Calculations on TiW2CrN2 [P4mm, No. 99] with MACE-MPA-0 (machine-learned potential) yield a shear modulus (Hill average) of 107.8 GPa, a Young's modulus (Hill average) of 286.7 GPa, an elastic constant C11 of 427.3 GPa, an elastic constant C12 of 266.1 GPa, an elastic constant C13 of 181.0 GPa and an elastic constant C33 of 429.9 GPa.
As measured, unstrained AgAlO2 (3-layer polytype, R-3m) has a highest zone-centre phonon of 711 cm⁻¹ (powder, Raman). With DFT (PBEsol), we obtain for delafossite AgAlO2 [R-3m, No. 166] (+2.4% (10-10) biaxial strain, out-of-plane dimension fixed) (remark: without LO-TO splitting) a top optical phonon of 641 cm-1.
Calculations on MgGa2Ge2As2 [R-3m, No. 166] with r2SCAN+rVV10 yield a net moment of 0.0 μB/atom.
Calculations on MgNi(TeO3)2 [C2/c, No. 15] with r2SCAN+U yield a Curie Weiss temperature of -14 K.
With HSE06 hybrid DFT, we obtain for the (001) surface of CaZnF4 [I41/a] (ending in 2 F over CaZn, from the bulk band edges) a surface ionization energy of 10.3 eV.
With r2SCAN+U, we obtain for LuCo(CO3)2 [R-3, No. 148] a quadrupole coupling size (O) of 7.56 MHz and a highest NQR line (O) of 2.04 MHz.
With PET-MAD-S 1.6 (machine-learned potential), we obtain for SrCd2Bi2 [C2/m, No. 12] (fixed SrZn2Bi2 cell) a lowest optical phonon at the zone centre (negative if imaginary) of 42.75 cm⁻¹.
Calculations on ordered Ga0.25Al0.75N [Pmn21, No. 31] with r2SCAN meta-GGA yield a band gap's slope at 300 K (by vibrations at a fixed lattice) of -0.37 meV/K, a band gap's zero point shift (by vibrations at a fixed lattice) of -328 meV and a band gap's shift at 300 K (by vibrations at a fixed lattice) of -383 meV.
Calculations on Mg2NiRh [Fm-3m, No. 225] with r2SCAN meta-GGA yield a shear modulus of 60.6 GPa, a Young's modulus of 155 GPa, a Poisson ratio of 0.28, a density of 6.15 g/cm³, a hydrostatic bulk modulus of 115 GPa and a universal anisotropy index of 0.65.
With HSE06 + spin-orbit coupling, we obtain for mobile holes (h⁺) in Ca2ZnMoO6 [P21/c, No. 14] a Seebeck coefficient at 900 K (doping 1e+18 per cm³) of 875 μV/K, a Seebeck coefficient at 900 K (doping 1e+19 per cm³) of 677 μV/K, a Seebeck coefficient at 900 K (doping 1e+20 per cm³) of 479 μV/K and a Seebeck coefficient at 900 K (doping 1e+21 per cm³) of 280 μV/K.
Calculations on melt-quenched amorphous 43.4In2O3–26.4WO3–11.6Al2O3–18.6SiO2 (mol%) with r2SCAN+rVV10 (remark: a learned potential made the glass) yield a density of 5.856 g/cm³, a Young's modulus of 82.993 GPa, a mean coordination of the cations of 5.180, a mean bond length of 2.000 Å and a formation energy of -2.232 eV/atom.
With r2SCAN meta-GGA, we obtain for Zn2SnSiAs4 [I-4] (at 300 K) a frequency below which heat is carried (50%) of 44 cm-1 and a frequency below which heat is carried (90%) of 95 cm-1.
Calculations on Zr2Rh3Al [P63/mmc] with r2SCAN meta-GGA yield a bulk modulus of 185 GPa.
Calculations on MgAlBO4 [Pnma, No. 62] with r2SCAN meta-GGA yield a strongest Raman line of 749 cm-1, a strongest Raman line percent of area of 15, a strongest Raman line efficiency of 4.7 ×10⁻⁹ per cm per sr, a total Raman efficiency of 31 ×10⁻⁹ per cm per sr and a mean electronic permittivity of 2.82.
Calculations on CaMo2O6 [Pnma, No. 62] (nonmagnetic calculation) with r2SCAN meta-GGA yield a density of 4.94 g/cm³, a cohesive energy of 5.82 eV/atom and a states at Fermi level of 0.373 per eV per atom.
Calculations on IrTaO4 [I41md, No. 109] with r2SCAN meta-GGA (remark: signs depend on the cell's orientation) yield a second-harmonic coefficient (d31) of -34.2 pm/V and a second-harmonic coefficient (d33) of -14.1 pm/V.
With r2SCAN+rVV10 with HSE06 band edges, we obtain for an arsenic-site vacancy (V_{As}) in GeAs2Te4 [R-3m, No. 166] (in the growth environment that most promotes this defect) a formation energy with Fermi level in mid gap of -0.41 eV.
With r2SCAN+U, we obtain for Na4CoPd3O8 [C2/m, No. 12] a magnetisation of 0.064 T.
With DFT (PBEsol), we obtain for Sr3CoBi2O9 [P-3m1, No. 164] a lowest optical phonon at the zone centre (negative if imaginary) of -164.7 cm⁻¹.
With PET-OMat-S (machine-learned potential), we obtain for Cu3BiTe4 [I4/mmm] (remark: without LO-TO splitting) a top optical phonon of 194 cm-1.
With DFT (PBEsol), we obtain for Cs3KAuI2Cl [Pm, No. 6] (fixed Cs3RbAuI2Cl cell) a lowest optical phonon at the zone centre (negative if imaginary) of 22.80 cm⁻¹, a mean electronic relative permittivity of 3.013 and a long-wavelength refractive index (mean over directions) of 1.736.
With r2SCAN meta-GGA, we obtain for SrNb2O4 [Pbcm] a share of the positive part of the expansion at 300 K that modes with a negative Grüneisen parameter cancel, by r2SCAN of 0.00 %, a mean linear thermal expansion at 300 K in the full quasi-harmonic approximation by r2SCAN of 6.3 10⁻⁶/K and a thermal pressure coefficient from 300 to 1000 K by r2SCAN of 3.42 MPa/K.
Experimentally, Zr3Ga2 (P4/mbm) has a volume of 19.94 Å³/atom (diffraction). Calculations on Zr3Ga2 [P4/mbm] with r2SCAN meta-GGA yield a volume of 20 Å³/atom.
Calculations on SrNiC [Cm, No. 8] with r2SCAN meta-GGA yield an energy of formation of -0.1 eV/atom.